Simulation summary

With r²SCAN, we obtain for LaIrP (lanthanum iridium phosphide) (#109) a Vzz(La) of 2.72 ×10²¹ V/m², a η of the EFG at La of 0.74, an unsigned quadrupole coupling constant (QCC) of La of 13.5 MHz, a highest ν_NQR(La) of 2.73 MHz, a Vzz(P) of -1.39 ×10²¹ V/m² and a η of the EFG at P of 0.14.
With r2SCAN+rVV10, we obtain for tetragonal Na2HgO2 (001)/monoclinic Zn2V2O7 (110) a W_sep of 0.64 J/m^2, a shortest interatomic distance across the interface of 1.93 Å and an interfacial dipole energy of -1.70 eV.
With HSE, we obtain for ordered Sr0.2Ca0.8S(100) surface (#12) (thickness t = 11.6 Å) a theoretical minimum direct band gap of 2.240 eV.
Calculations on CaSc2VO6 (P1) with r2SCAN+U yield a C45 of -1.9 GPa, a C46 of 14.8 GPa and a C56 of 7.6 GPa.
With r²SCAN, we obtain for ordered NaBa0.8Sr0.2MgGaSe4 (#1) a cell volume per atom of 27.6 Å³ per atom.
Calculations on C6H5CuN4O2S (#14) with r2SCAN+rVV10 yield a mean atoms-in-molecules (AIM) basin volume for Cu of 13.3 Å³, a mean atoms-in-molecules (AIM) basin volume for C of 9.5 Å³, a mean atoms-in-molecules (AIM) basin volume for O of 15.7 Å³, a mean atoms-in-molecules (AIM) basin volume for N of 13.4 Å³, a mean atoms-in-molecules (AIM) basin volume for H of 4.7 Å³ and a mean atoms-in-molecules (AIM) basin volume for S of 24.3 Å³.
Calculations on (SOF3)(BF4) (#160) with r2SCAN+rVV10 yield a shear modulus of elasticity of 7 GPa and a Young modulus of 18 GPa.
With r2SCAN shifted to the HSE06 gap + spin-orbit coupling, we obtain for C8H20I4N2Pb (P21/c) a long-wavelength index of refraction of 2.03, an ion-clamped dielectric constant of 4.12, a refractive index at 589 nm of 2.32, a birefringence in the long-wavelength limit of 0.099, a Δn(589 nm) of 0.275 and a photon energy hν at the 1 per micron onset of direct absorption of 1.80 eV.
With r2SCAN+rVV10, we obtain for Sr2YGeSe5 (#36) a theoretical band gap of 0.00 eV.
Calculations on Cs2Rb3KF6 (cesium rubidium potassium fluoride) (#12) with r2SCAN + spin-orbit coupling yield a valence-band spin-splitting energy of 0.00 meV, a coefficient α of the SOC-induced valence-band spin splitting of 0.00 eV Å, a CB spin splitting of 0.00 meV and a spin-splitting coefficient α for conduction electrons of 0.00 eV Å.
With r²SCAN, we obtain for Sr5(AsO4)3Cl apatite an ion-clamped dielectric constant of 2.98, an ionic contribution to the dielectric constant of 7.16, a refraction index of 1.73, a birefringence Δn of 0.001, a reflectance R (hν < Eg) of 0.071 and an αel of 31.2 Å³ per formula unit.
Calculations on Sc3CuO6 (scandium copper oxide) (#2) (-1.5% isotropic strain within the (010) plane) with MACE-MPA-0 (machine-learned potential) yield a cell volume per atom of 11.0 Å³ per atom.
Calculations on the Mg-Pd-Zn compound MgPd2Zn2 (#12) with r²SCAN yield a number of 4d electrons per palladium atom in filled states of 9.6, an EF-referenced center of mass of the occupied Pd 4d partial DOS of -3.18 eV, a number of 3d electrons per zinc atom in filled states of 10 and an EF-referenced center of mass of the occupied Zn 3d partial DOS of -7.42 eV.
With r2SCAN+rVV10 with HSE06 band edges, we obtain for Fm-3m AgCl(100) on C2221 BaNb2O6(021) a valence band offset ΔEv (positive if lower in BaNb2O6) of 1.27 eV and a conduction band offset ΔEc (positive if lower in BaNb2O6) of -0.711 eV.
Calculations on Zr6MoSb2 (zirconium molybdenum antimonide) (#189) with r²SCAN yield a mean atoms-in-molecules (AIM) basin volume for Zr of 18.0 Å³, a mean atoms-in-molecules (AIM) basin volume for Mo of 27.9 Å³ and a mean atoms-in-molecules (AIM) basin volume for Sb of 31.1 Å³.
Calculations on SrPtTe (strontium platinum telluride) (#194) with r2SCAN+rVV10 yield a real dielectric function ε1(633 nm) of 16 and an imaginary relative permittivity (2nk) at 633 nm of 16.
Measurements on GeSe0.5S0.5 (alloy, Pnma) find a band gap of 1.38 eV (polarised absorption and photoreflectance). With r2SCAN's bands with HSE06's correction to the gap (with spin-orbit coupling), we obtain for ordered GeSe0.5S0.5 (#26) (temperature: 600, carriers: holes, doping: 19) a theoretical band gap in the presence of spin-orbit coupling of 1.54 eV.
With r2SCAN with HSE06's shift, we obtain for a-B–Si–Al–O (21.7 at.% B, 13.1 at.% Si, 2.6 at.% Al and 62.6 at.% O) (remark: a learned potential made the glass) a theoretical E_Tauc of 7.871 eV and a refractive index at 633 nm of 1.457.
With r²SCAN, we obtain for Ba2LaF6 (barium lanthanum fluoride) (#71) a dE_g/dP of -17.1 meV/GPa, a theoretical ∂Eg/∂(ln V) of 1.17 eV, a theoretical aV (lowest direct gap) of -1.15 eV, a slope of ln(magnetic moment) vs. ln(volume) of 0.00 and a bulk modulus −V(∂P/∂V) of 68.3 GPa.
With r²SCAN, we obtain for filled skutterudite BaRu4P12 an interband imaginary permittivity ε″ at 3 eV of 14 and an interband imaginary permittivity ε″ at 5 eV of 17.
With r2SCAN+rVV10, we obtain for Hf2TiN2 (R-3m) a cell volume per atom of 12.9 Å³ per atom.
With r²SCAN, we obtain for La3Cd2Sb3O14 (#166) a number of 5s electrons per antimony atom in filled states of 0.7, a centroid of the occupied Sb 5s PDOS (E_VBM = 0) of -7.88 eV, a number of 5p electrons per antimony atom in filled states of 1.1, a centroid of the occupied Sb 5p PDOS (E_VBM = 0) of -4.48 eV, a number of 2p electrons per oxygen atom in filled states of 5.0 and a centroid of the occupied O 2p PDOS (E_VBM = 0) of -2.06 eV.
Calculations on LiCa2Zn2P3 (lithium calcium zinc phosphide) (#194) with r2SCAN + spin-orbit coupling yield a valence-band spin-splitting energy of 0.00 meV, a coefficient α of the SOC-induced valence-band spin splitting of 0.00 eV Å, a CB spin splitting of 0.00 meV and a spin-splitting coefficient α for conduction electrons of 0.00 eV Å.
Experiment gives AlAs (F-43m) a thermal conductivity of 91 W/(m K) (300 K, handbook value). Calculations on zincblende aluminum arsenide (#216) (temperature: 300) with HSE yield a component of the lattice thermal conductivity tensor along c at 300 K (DFT-HSE06, BTE) of 97.84 W m⁻¹ K⁻¹.
With r2SCAN+U, we obtain for Na4ZnMnO6 (C2) a valence-band effective DOS at 300 K of 1.7e+20 per cm³, a VB1–VB2 splitting in the spin channel of the VBM of 0.02 eV and an energy offset to the valence-band maximum of the other spin channel of 0.31 eV.
Calculations on the Ba-Mg-In compound Ba8MgIn2 (#71) with r²SCAN yield a volume magnetization μ0M of 0.047 T and a spin polarisation at the Fermi level of 45 %.
With r²SCAN, we obtain for Y3Ni7Ge4 (yttrium nickel germanide) (#12) an unscreened Drude plasma energy of 2.91 eV, a lowest bare plasma energy over all polarisations of 2.33 eV, a lowest bulk plasmon energy of 16.29 eV, a Q_LSP (−ε′/ε″) at 633 nm of 0.11, a fraction of incident sunlight absorbed by an opaque specimen of 42 % and a light transmittance τv of a 10 nm layer of 28 %.
Calculations on Na_i in Bi7RhBr8 (bismuth rhodium bromide) (#14) with r2SCAN+rVV10, against HSE06's band edges yield an EC − ED of 0.27 eV, an acceptor level position above Ev of 1.04 eV and an ionization energy of the deepest defect level, measured from the nearer band edge of 0.27 eV.
Calculations on B8 beryllium selenide with r2SCAN with the gap of HSE06, with independent particles yield a maximum principal index of refraction at λ = 1550 nm of 3.27.
With r2SCAN+rVV10, we obtain for C12H10F3N3O (#2) a formation enthalpy of -0.30 eV per atom.
With r²SCAN, we obtain for melilite-type La2Be2GeO7 an average phonon frequency of the La atoms of 141 1/cm, an average phonon frequency of the Be atoms of 643 1/cm, an average phonon frequency of the Ge atoms of 306 1/cm and an average phonon frequency of the O atoms of 448 1/cm.
Calculations on CeRhGe (cerium rhodium germanide) (#62) with r²SCAN yield an unscreened Drude plasma energy of 0.97 eV, a lowest bare plasma energy over all polarisations of 0.84 eV, a lowest bulk plasmon energy of 14.63 eV, a fraction of incident sunlight absorbed by an opaque specimen of 47 %, a light transmittance τv of a 10 nm layer of 24 % and a hyperbolic spectral bandwidth Δ(ħω) of 0.00 eV.